Computed values

1. PrNdCl6 (P-6): r2SCAN+rVV10 atomic volume 25.4 Å³/atom
2. bcc Cs: r2SCAN atomic volume 123.6 Å³/atom [lab value: volume 110.45 Å³/atom (5 K, diffraction)]
3. BeB<sub>2</sub>ON<sub>2</sub> (P3m1, No. 156): r2SCAN atomic volume 6.2 Å³/atom
4. C<sub>4</sub>H<sub>8</sub>N<sub>10</sub>O<sub>8</sub> (P-1, No. 2): r2SCAN+D3(BJ) atomic volume 9.5 Å³/atom [lab value: volume 9.79 Å³/atom (296 K, diffraction)]
5. HfZr3C2 (R-3m), no spin: r2SCAN atomic volume 17.1 Å³/atom
6. Ni<sub>2</sub>Pt<sub>5</sub>Co<sub>2</sub>Pd (P2/m, No. 10), +2% uniaxial strain along [100]: HSE06 atomic volume 14.3 Å³/atom
7. MnNiLa<sub>2</sub>O<sub>6</sub> (C2/m, No. 12): r2SCAN+U atomic volume 11.6 Å³/atom
8. Cu<sub>4</sub>NiIr<sub>5</sub> (P3m1, No. 156): HSE06 atomic volume 13.1 Å³/atom
9. MgZr2SnO6 (Pc): r2SCAN+rVV10 atomic volume 13.1 Å³/atom
10. CuLuO<sub>2</sub> (R-3m, No. 166): r2SCAN atomic volume 14.5 Å³/atom
11. Pt<sub>8</sub>La<sub>3</sub>Ca (R3m, No. 160): r2SCAN atomic volume 19.6 Å³/atom
12. Gd<sub>3</sub>B<sub>2</sub>N<sub>4</sub> (Immm, No. 71): r2SCAN atomic volume 12.4 Å³/atom
13. wurtzite MgTe (P63mc), +1.5% biaxial strain in the (0001) plane: PET-MAD-S 1.6 (machine-learned potential) atomic volume 34.4 Å³/atom [lab value: unstrained MgTe (P63mc): volume 32.42 Å³/atom (diffraction)]
14. C<sub>8</sub>H<sub>32</sub>N<sub>4</sub>O<sub>16</sub>P<sub>4</sub> (I-4, No. 82), at 4 GPa: rVV10 atomic volume 7.7 Å³/atom
15. ordered NaIn<sub>0.5</sub>Ga<sub>0.5</sub>H<sub>2</sub> (Amm2, No. 38), +0.8% uniaxial strain along [001]: optB88-vdW atomic volume 16.3 Å³/atom
16. ordered Sn<sub>0.5</sub>Ge<sub>0.5</sub>I<sub>2</sub> (P2/m, No. 10): r2SCAN+rVV10 atomic volume 38.1 Å³/atom
17. ordered Sr<sub>0.5</sub>Ca<sub>0.5</sub>CdPb (P3m1, No. 156): r2SCAN atomic volume 29.2 Å³/atom
18. ScZr2N2 (Immm): r2SCAN atomic volume 14.5 Å³/atom
19. Mo2FeCoIrPt3 (P4mm): r2SCAN atomic volume 14.3 Å³/atom
20. V<sub>2</sub>MgO<sub>4</sub> (P1, No. 1): r2SCAN+U atomic volume 10.7 Å³/atom [lab value: V2MgO4 (Fd-3m): volume 10.66 Å³/atom (diffraction)]
21. AgHfGe<sub>2</sub> (P4/nmm, No. 129): r2SCAN atomic volume 17.7 Å³/atom
22. SnZrS<sub>2</sub>Te<sub>2</sub> (Cc, No. 9): PBEsol atomic volume 27.8 Å³/atom
23. MgCd4S4Te (R3m): PBEsol atomic volume 25.9 Å³/atom
24. CrCl2 (P21): rVV10 atomic volume 22.7 Å³/atom [lab value: CrCl2 (Pnnm): volume 23.00 Å³/atom (diffraction)]
25. ordered Hf<sub>0.5</sub>Zr<sub>0.5</sub>Se<sub>0.75</sub>S<sub>0.5</sub>Te<sub>0.75</sub> (Pm, No. 6): optPBE-vdW atomic volume 28.3 Å³/atom
26. In<sub>2</sub>Y<sub>4</sub>CN (P-3m1, No. 164): r2SCAN atomic volume 22.1 Å³/atom
27. NiPdMg<sub>2</sub> (P4/mmm, No. 123): r2SCAN atomic volume 14.7 Å³/atom
28. C<sub>16</sub>H<sub>17</sub>IN<sub>2</sub>O<sub>3</sub> (P-1, No. 2): r2SCAN+rVV10 atomic volume 9.9 Å³/atom
29. Co (Pm-3n, No. 223): r2SCAN atomic volume 10.9 Å³/atom [lab value: Co (Fm-3m): volume 11.13 Å³/atom (diffraction)]
30. HfTiSb (I4/mmm, No. 139): HSE03 atomic volume 20.6 Å³/atom
31. TiO<sub>2</sub> (P3<sub>1</sub>21, No. 152): PET-OMat-S (machine-learned potential) atomic volume 20.2 Å³/atom [lab value: TiO2 (P42/mnm): volume 10.41 Å³/atom (diffraction)]
32. V<sub>2</sub>MgO<sub>6</sub> (C2/c, No. 15): r2SCAN atomic volume 13.5 Å³/atom [lab value: V2MgO6 (C2/m): volume 11.28 Å³/atom (diffraction)]